compound & space group & system & measured & method & remark & result \\
\hline
CaF2-type CoSi$_2$ & - & - & volume 12.87 Å³/atom (diffraction) & DFT-PBEsol & - & atomic volume 12.5 Å^3/atom \\
K$_2$NiPdF$_6$ & P4/mmm & - & - & r2SCAN+U & - & max. atomic moment 1.71 μB; magnetic polarization J 0.00 T; E(lowest non-FM order) − E(FM) -235 meV per magnetic atom \\
Ba$_2$CaP$_2$ & Ibam & - & - & DFT (r2SCAN) & - & formation enthalpy -1.28 eV per atom \\
Re$_2$NiRu & Cmcm & - & - & DFT (r2SCAN) & - & formation enthalpy -0.08 eV per atom \\
MgZn$_2$(CO$_3$)$_3$ & C2/c & - & - & an optimally tuned hybrid (PBE-based) & - & tuned short-range Fock exchange fraction α 35.9 %; Wannier spread Ω of the orbital used for tuning 0.89 Å² \\
TlNi2S3 & P-3m1 & - & - & r2SCAN+rVV10 & without LO-TO splitting & highest-frequency Γ mode without LO–TO splitting 378 cm^-1 \\
LiCu$_2$Al & Fm$\bar{3}$m & - & - & DFT (r2SCAN) & - & r2SCAN electron-phonon resistivity at 300 K in the lowest-resistivity direction 4.27 μΩ·cm; resistivity anisotropy ρ$_{max}$/ρ$_{min}$ (r2SCAN) 1; phonon contribution to the resistivity at 77 K (Ziman formula, r2SCAN meta-GGA) 0.64 μΩ·cm; phonon-limited TCR at 300 K 0.38 % per K; τ$_{Drude}$ (300 K, r2SCAN) 15.0 fs; Drude plasma frequency calculated with r2SCAN 8.74 eV \\
PbMgSb2I4 & P3m1 & - & - & r2SCAN+rVV10 & - & atomic volume 37.3 Å^3/atom \\
RbK2GdV2O8 & P-3m1 & - & - & DFT (r2SCAN) & - & calculated density 3.86 g/cc; energy relative to the most stable decomposition products 2 meV per atom; cohesive energy (E$_{coh}$) 5.53 eV per atom \\
Ba2SrI6 & Immm & - & - & r2SCAN+rVV10 & - & low-frequency dielectric constant 8.2 \\
Sr$_3$NSb & Pm$\bar{3}$m & in the Ca$_3$NSb lattice & - & PET-OMAD-S (machine-learned potential) & - & wavenumber of the lowest-lying optical phonon at the Brillouin zone centre (negative if imaginary) 83.50 cm^-1 \\
Cs$_2$MgF$_4$ & I4/mmm & - & - & DFT (r2SCAN) & - & calculated density 4.72 g/cc; cohesive energy (E$_{coh}$) 4.28 eV per atom \\
CsNaAuP & Cmcm & - & - & DFT-PBE & - & calculated density 4.61 g/cc; energy relative to the most stable decomposition products -23 meV per atom; cohesive energy (E$_{coh}$) 2.58 eV per atom \\
CsAu$_4$Sb$_2$ & R$\bar{3}$m & - & - & r2SCAN+rVV10 & - & calculated density 10.50 g/cc; cohesive energy (E$_{coh}$) 3.27 eV per atom; density of states at the Fermi level 0.263 per eV per atom \\
ordered RbTa$_{0.5}$Nb$_{0.5}$N$_2$ & I$\bar{4}$ & - & - & r2SCAN+rVV10 with independent particles and HSE06's gap, at 589 nm & - & birefringence Δn at 589 nm for a photon energy below the direct gap 0.002; refractive index at 589 nm (for photon energies below the direct gap) 2.48 \\
CsCN & R3m & - & CsCN (Pm-3m): density 3.34 g/cm³ & r2SCAN+rVV10 & - & calculated density 3.62 g/cc; energy relative to the most stable decomposition products 100 meV per atom; cohesive energy (E$_{coh}$) 4.85 eV per atom \\
PdPtI$_4$ & C2/c & - & - & HSE06+D3 & - & calculated smallest direct gap 1.75 eV; calculated band gap with SOC 1.51 eV; calculated density 7.42 g/cc; energy relative to the most stable decomposition products 12 meV per atom \\
Mn$_2$Th$_4$Sb$_3$N$_4$ & I4/mmm & - & - & DFT (r2SCAN) & - & calculated density 8.52 g/cc; energy relative to the most stable decomposition products -59 meV per atom; cohesive energy (E$_{coh}$) 5.83 eV per atom; density of states at the Fermi level 0.16 per eV per atom \\
MoTc2Si2 & I4mm & - & - & DFT-PBEsol & - & formation enthalpy -0.40 eV per atom \\
wurtzite MnO & - & - & MnO (Fm-3m): density 5.39 g/cm³ (single crystal, 298 K) & r2SCANh & - & calculated smallest direct gap 1.63 eV; calculated density 4.53 g/cc \\
UBC & Pnma & - & - & DFT (r2SCAN) & - & formation enthalpy -0.50 eV per atom \\
graphite (C) & P6$_3$/mmc & biaxially strained by -0.5% in the (0001) plane & - & optB88-vdW & - & elastic strain energy 1.879 meV per atom; mean in-plane stress σ$_∥$ (positive = tensile) -6.331 GPa \\
Ni$_4$Ta$_2$O$_9$ & Pbcn & - & - & r2SCAN+U & the magnetic order is undecided & max. atomic moment 1.68 μB; magnetic polarization J 0.00 T; E(lowest non-FM order) − E(FM) -13 meV per magnetic atom \\
ZrTa$_2$C$_3$ & P$\bar{3}$m1 & - & - & DFT-PBEsol & - & density of states N(E) averaged over approximately E$_F$ ± 0.2 eV 0.285 states/eV per atom; ħω_p (directional average) 6.311 eV; basal-plane Drude plasma energy ħω_p 6.271 eV; free-carrier plasma energy in the c direction 6.391 eV; product of resistivity and electron mean free path, averaged over directions 9.930 10⁻¹⁶ Ω m²; bulk resistivity × MFP, basal plane 10.04 10⁻¹⁶ Ω m² \\